Calculated properties

r-BS; r2SCAN+rVV10; linear thermal expansion coefficient αa at 300 K 4.7 ppm/°C; αb (300 K) 4.7 ppm/°C; αc(300 K) 8.8 ppm/°C
Ba3MnNb2O9 (P-3m1); r2SCAN+U; linear thermal expansion coefficient αa at 300 K 10.3 ppm/°C; αb (300 K) 10.3 ppm/°C; αc(300 K) 9.2 ppm/°C
inverse spinel SnZn2O4 (Imma, orthorhombic); DFT-r2SCAN; linear thermal expansion coefficient αa at 300 K 6.6 ppm/°C; αb (300 K) 6.0 ppm/°C; αc(300 K) 9.2 ppm/°C
high-pressure clinoenstatite (MgSiO3) (C2/c); DFT-r2SCAN; linear thermal expansion coefficient αa at 300 K 12.1 ppm/°C; αb (300 K) 12.4 ppm/°C; αc(300 K) 9.2 ppm/°C; vs expt.: MgSiO3 (Pbca): linear thermal expansion coefficient 9.6 10⁻⁶/K (along c, 293 K, diffraction); MgSiO3 (phase not stated): linear thermal expansion coefficient 7.8 10⁻⁶/K (ceramic)